DFT results

Q: What does MACE-MPA-0 (a learned potential that was trained on PBE), at its own relaxed structure and not DFT's give for GdRu2 (space group P63/mmc)?
A: The E_form is -0.3 eV per atom.
Measurements on it find a formation enthalpy of -65.1 kJ/mol (powder, direct synthesis calorimetry).

Task: estimate the r2SCAN+rVV10 with HSE06 band edges result for selenium-site arsenic in BiIn2Se4 (space group P4/nnc) (at the allowed chemical potentials that minimize its formation energy).
Answer: energy of defect formation with the Fermi level at the gap centre 0.55 eV

Task: estimate the r2SCAN+rVV10 result for CsCu2Br2Cl (space group Cmcm).
Answer: Cs 5p electron count per atom (filled states) 6.0, VBM-referenced center of mass of the occupied Cs 5p partial DOS -8.36 eV, Cu 3d electron count per atom (filled states) 9.9, VBM-referenced center of mass of the occupied Cu 3d partial DOS -1.07 eV, Br 4p electron count per atom (filled states) 5.6 and VBM-referenced center of mass of the occupied Br 4p partial DOS -3.40 eV

Q: What does r²SCAN give for Ni6SnGe (space group P4/mmm)?
A: The G is 89.2 GPa, the modulus of elasticity in tension is 233 GPa, the Poisson's ratio (μ) is 0.31, the volumetric mass density is 9.57 g/cm3, the bulk modulus under hydrostatic loading is 199 GPa and the universal elastic anisotropy index is 0.39.

Q: What does PET-OMat-S (machine-learned potential) give for Hf2MoN (space group Immm)?
A: The K0 is 163 GPa.

Q: What does r2SCAN+rVV10 give for Fe2AlB2 (space group Cmmm)?
A: The D(E) averaged from about 0.2 eV below to about 0.2 eV above EF is 0.141 states/eV per atom, the DOS spin polarization near EF is 64.68 % and the largest atomic spin magnetic moment is 1.602 Bohr magnetons.
Experiment gives it an ordered moment of 1.19 μB (powder, for Fe, 2 K, saturation magnetization per Fe atom).

Q: What does r²SCAN give for Sc12Co5Te (space group Immm)?
A: The NN Co–Co separation is 2.16 Å, the dNN(Sc–Co) is 2.41 Å and the dNN(Sc–Te) is 3.10 Å.

Q: What does GGA-PBEsol give for In2GaAlP4 (space group P3m1) (under an applied pressure of 8 GPa)?
A: The volume is 21 Å^3/atom.

Q: What does HSE06 give for CrB-type NbB (space group Cmcm) (+1.5% biaxial strain in the (010) plane)?
A: The volume is 12 Å^3/atom.
When unstrained NbB (Cmcm) is measured, the volume is 11.39 Å³/atom (diffraction).

Task: estimate the r2SCAN+rVV10 result for LaPdSn (space group P-62m).
Answer: volumetric mass density 8.48 g/cm3, energy relative to competing phases -54 meV atom⁻¹, cohesion energy 5.02 eV per atom and density of states at the Fermi level 0.24 per eV per atom

Task: estimate the r²SCAN result for the (001) surface of rock-salt KBr (t_film = 16.4 Å).
Answer: E_vac − E_CBM 1.2 eV
In the lab, KBr (Fm-3m) shows a surface electron affinity of 0.9 eV (published photoelectric threshold minus luminescence-excitation gap).

Q: What does r²SCAN give for Li2CaTa2O7 (space group Pnma)?
A: The zz component of the Li electric-field-gradient tensor in its principal axis system is -0.127 ×10²¹ V/m², the η of the EFG at Li is 0.51, the Li quadrupolar coupling magnitude is 0.122 MHz, the highest Li NQR frequency is 0.064 MHz, the zz component of the Ca electric-field-gradient tensor in its principal axis system is -1.86 ×10²¹ V/m² and the η of the EFG at Ca is 0.30.

Q: What does r²SCAN give for Bi2Ti2O7 (space group C2/m)?
A: The electron DOS effective mass is 1.3 m_0, the CB effective density of states at 300 K is 3.8e+19 cm^-3, the energy offset of the second conduction band from the first is 0.29 eV, the effective mass (holes) is 1.8 m_0, the DOS effective mass m*_DOS (holes) is 2.8 m_0 and the effective valence band density of states (300 K) is 1.2e+20 cm^-3.

Q: What does r2SCAN+rVV10 give for a hexagonal WC (10-10)/sulvanite-type Cu3TaTe4 (110) junction (remark: this method failed a lab check: work of separation)?
A: The separation work is 1.01 J m⁻².

Q: What does GGA-PBEsol give for Cu3Ge15O26 (space group Pm)?
A: The magnetic moment is 0.0 μ_B/atom.

Task: estimate the r2SCAN shifted to the HSE06 gap result for Li2SnF6 (space group P42/mnm).
Answer: photon energy hν at the 1 per micron onset of direct absorption 8.08 eV, computed E_onset − Eg 0.36 eV, photon energy hν at the 10 per micron onset of direct absorption 8.43 eV, direct optical absorption coefficient α at λ = 589 nm 0.00 per μm and photovoltaic efficiency limit of a 0.5 μm film from direct optical transitions 0.0 %

Q: What does r²SCAN give for FrCu(SO4)2 (space group P-1)?
A: The me* (7° from [100]) is 13 m_0.

Q: What does r2SCAN+SOC give for valence-band holes in CdSeO4·H2O (space group P21/c)?
A: The Seebeck coefficient (1e+18 cm⁻³ doping, 900 K) is 785 μV/K, the Seebeck coefficient (1e+19 cm⁻³ doping, 900 K) is 587 μV/K, the Seebeck coefficient (1e+20 cm⁻³ doping, 900 K) is 389 μV/K and the Seebeck coefficient (1e+21 cm⁻³ doping, 900 K) is 197 μV/K.

Q: What does r²SCAN give for Sc2ZrInN (space group P4/mmm)?
A: The volume is 18 Å^3/atom.

Q: What does HSE06 give for the (0001) surface of Pd3In (space group P63/mmc) (t_film = 11.3 Å)?
A: The WF is 4.7 eV.

Q: What does r²SCAN give for amorphous W77Cu23 (at.%) (remark: a learned potential made the glass; some cells are partly ordered)?
A: The specific electrical resistance at 300 K (Kubo-Greenwood) is 150 μΩ cm.

Task: estimate the r2SCAN+SOC result for electron transport in CaBiO3 (space group P21/c) (remark: The undoped crystal's own electrons and holes change the coefficient by 10 μV/K or more up to 10¹⁸ per cm³ at 900 K, and the second set's often at heavier doping and lower temperature too. Those values hang on the gap, and on giving electrons and holes the same relaxation time. r2SCAN usually makes a gap too narrow. HSE06 gives these bands a gap of 1.44 eV).
Answer: Seebeck coefficient (1e+18 cm⁻³ doping, 600 K) -575 μV/K, Seebeck coefficient (1e+19 cm⁻³ doping, 600 K) -380 μV/K, Seebeck coefficient (1e+20 cm⁻³ doping, 600 K) -207 μV/K and Seebeck coefficient (1e+21 cm⁻³ doping, 600 K) -91 μV/K

Task: estimate the HSE06 result for Mg on Cu's site next to Zn on Cu's site in Cu2O (space group Pn-3m) (remark: the host may rearrange around Mg_Cu–Zn_Cu(+1)).
Answer: (+2/+1) defect level above the top of the valence band 0.54 eV and (+2/+1) defect level below the bottom of the conduction band 1.49 eV

Task: estimate the r²SCAN result for CsSr4YAs4 (space group Pmn21).
Answer: E_form -1.2 eV per atom

Q: What does r²SCAN give for CeMg2Rh3 (space group P-3m1)?
A: The 400–700 nm absorption cross section per volume of a sphere in water in the small-particle limit is 13 μm²/μm³ and the 700–1350 nm absorption cross section per volume of a sphere in water in the small-particle limit is 4.5 μm²/μm³.

Q: What does r2SCAN+rVV10 give for CaLa5Te8 (space group I-4)?
A: The plasma frequency is 1.44 eV, the Fermi velocity vF (rms) is 2.07 ×10⁵ m/s, the electrical resistivity times electron MFP is 50.6 ×10⁻¹⁶ Ω m², the plasma frequency along the direction where it is lowest is 1.40 eV, the largest intraband plasma frequency is 1.52 eV and the resistivity–mean free path product along the best axis is 46.7 ×10⁻¹⁶ Ω m².

Task: estimate the r2SCAN+U+rVV10 result for Na2AgCrBr6 (space group R3).
Answer: energy above the convex hull 44 meV atom⁻¹ and volumetric mass density 4.32 g/cm3

Q: What does r2SCAN shifted to the HSE06 gap give for Ce3PuN6 (space group P-1)?
A: The refractive index (589 nm, 48° from c) is 3.46, the index of refraction at 41° to the b-axis for a wavelength of 589 nm is 3.76 and the refractive index at 589 nm for light polarized at 31° to a is 3.84.

Task: estimate the GGA-PBEsol result for Sr2TiNbO6 (space group I4/m).
Answer: wavenumber of the lowest-lying optical phonon at the Brillouin zone centre (negative if imaginary) 21.48 cm⁻¹

Q: What does TM give for HfTi2ZrO (space group P4/mmm) (remark: doubtful: it includes the strain energy of another functional's geometry)?
A: The ΔE_mix vs. Pm-3m Hf3ZrO and Pm-3m Ti3ZrO is 11.00 meV atom⁻¹.

Q: What does r²SCAN give for Al5O3N3 (space group Pmm2)?
A: The centre wavenumber of the strongest Raman band is 245 cm⁻¹, the percentage of the total Raman spectral area in the strongest line is 46, the Raman scattering efficiency of the most intense mode is 49 ×10⁻⁹ per cm per sr, the Raman efficiency summed over all modes is 110 ×10⁻⁹ per cm per sr and the average electronic dielectric constant is 3.36.

Task: estimate the r²SCAN result for Y5Ga (space group P4/mmm).
Answer: volumetric mass density 4.745 g/cm3, average nearest-neighbor distance 3.325 Å, lattice parameter a 3.559 Å, unit-cell parameter c 14.21 Å and ⟨dNN⟩ (Ga site, 8-fold coordination) 3.092 Å